Calculated properties

Q: What does PBEsol give for PbGa4 (#87)?
A: The lowest q = 0 optical phonon frequency ν_opt (minus sign if imaginary) is 28.63 1/cm.

Task: estimate the r²SCAN result for Ni5TiP (#123).
Answer: Drude plasma frequency 2.69 eV, √⟨v_F²⟩ 2.60 ×10⁵ m/s, ρλ 21.0 ×10⁻¹⁶ Ω m², smallest intraband plasma frequency 2.53 eV, maximum plasma energy ħω_p 2.77 eV and ρλ product along the best axis 17.5 ×10⁻¹⁶ Ω m²

Q: What does HSE06 give for Na2GeMoN4 (#82) (-1.6% uniaxial strain along [001])?
A: The calculated lowest direct band-gap energy E_dir is 3.103 eV.

Q: What does r²SCAN give for AlPt4MgSc2 (#123)?
A: The product of resistivity and electron mean free path along the least favourable axis is 62.9 ×10⁻¹⁶ Ω m².

Q: What does r²SCAN+U give for Fe4DyBaO7 (#1)?
A: The spin splitting between the valence band edges is 0.22 eV and the spin splitting between the conduction band edges is 0.42 eV.

Task: estimate the r²SCAN result for Nb6TaZr (#38).
Answer: density of states within about 0.2 eV of the Fermi energy 1.430 states/eV per atom, polycrystalline shear modulus in the Voigt-Reuss-Hill approximation 29.83 GPa, isotropic Young's modulus in the Voigt–Reuss–Hill (VRH) scheme 84.29 GPa, νH 0.413, aggregate compressional wave velocity VP 4.662 km/s and S-wave velocity of the polycrystalline material 1.794 km/s

Task: estimate the r²SCAN result for TaSr3N3 (#176).
Answer: Ta 5d orbital occupancy per atom 3.3, band center ε_5d − E_VBM of occupied Ta states -2.18 eV, N 2p orbital occupancy per atom 4.5 and band center ε_2p − E_VBM of occupied N states -2.23 eV

Task: estimate the HSE06 result for Rb3BiO3 (P213).
Answer: calculated Eg (direct) 4.25 eV, calculated band-gap energy (incl. SOC) 4.17 eV, D_calc 4.87 g/cm³ and energy relative to competing phases -101 meV atom⁻¹

Q: What does r²SCAN+rVV10 give for a self-trapped hole in Ge2SiS4 (P21/c)?
A: The self-trapping energy EST is 0.15 eV, the Et − Ev is 0.80 eV, the lattice deformation energy is 0.65 eV and the hopping barrier is 0.13 eV.

Q: What does r²SCAN give for RbC2N7O6 (#2)?
A: The zz component of the Rb electric-field-gradient tensor in its principal axis system is -2.78 ×10²¹ V/m², the EFG asymmetry parameter η at the Rb site is 0.83, the size of the Rb NMR quadrupolar coupling CQ is 8.96 MHz and the frequency of the uppermost Rb NQR line is 4.97 MHz.

Q: What does r²SCAN give for amorphous Ge-doped In2O3 (12 cation % Ge) (remark: a learned potential made the glass)?
A: The ε(0) is 14.428.

Q: What does r²SCAN give for Al6Ge5 (R-3c)?
A: The average Bader volume per Al atom is 9.7 Å3 and the average Bader volume per Ge atom is 32.6 Å3.

Task: estimate the r²SCAN result for a dilute Pt solute in D022 TiAl3 (I4/mmm) (remark: it replaces Ti; with a chemical potential of -1.72 eV for the replaced atom).
Answer: enthalpy of solution from the pure element -1.61 eV

Task: estimate the LDA result for InSb (indium monoantimonide) (#129).
Answer: lowest q = 0 optical phonon frequency ν_opt (minus sign if imaginary) 45.58 1/cm

Task: estimate the r²SCAN+rVV10 result for TaPt2S6 (#12).
Answer: calculated VBM–CBM gap 0.00 eV

Task: estimate the HSE06 result for Mn3ZnF8 (#21).
Answer: calculated VBM–CBM gap 4.62 eV

Task: estimate the HLE17 result for Al4GaN5 (#87) (at 4 GPa).
Answer: calculated lowest direct band-gap energy E_dir 4.378 eV

Task: estimate the r²SCAN+rVV10 result for B2 zirconium cobalt.
Answer: formation energy from the elements -0.32 eV/atom
When it is measured, the formation enthalpy is -71.6 kJ/mol (298 K, direct synthesis calorimetry).

Task: estimate the r²SCAN result for CaPdPtIn2 (P4/nmm).
Answer: total DOS at the Fermi energy calculated with SOC 0.43 per eV per atom

Task: estimate the r²SCAN result for the (001) ScCaS2F surface (#129) (S termination above Sc).
Answer: γ_surf 0.52 J/m2

Task: estimate the r²SCAN result for Hf3SnO8 (P2).
Answer: elastic modulus c11 308 GPa, elastic modulus c12 172 GPa, elastic modulus c13 170 GPa, elastic modulus c22 263 GPa, elastic modulus c23 90.2 GPa and elastic modulus c33 321 GPa

Q: What does r²SCAN+U give for CaV4O10 (Pmm2)?
A: The elastic modulus c44 is 21.0 GPa, the elastic modulus c55 is 31.8 GPa and the elastic modulus c66 is 63.7 GPa.

Task: estimate the r²SCAN result for Li5Rb2B7O14 (#40) (remark: signs depend on the cell's orientation).
Answer: electrooptic constant r23 0.63 pm/V, electrooptic constant r42 0.40 pm/V, electrooptic constant r13 0.33 pm/V, electrooptic constant r33 -0.22 pm/V and electrooptic constant r51 0.03 pm/V

Q: What does first-order quasi-harmonic phonons in HSE06 (with r²SCAN's k-mesh correction) give for MgHgTe2 (R3m)?
A: The mean atomic volume at 300 K from the HSE06 hybrid functional with lattice vibrations included is 34.77 A^3/atom and the fraction of the positive contribution to thermal expansion canceled by modes with negative Grüneisen parameters at 300 K (HSE06) is 34 %.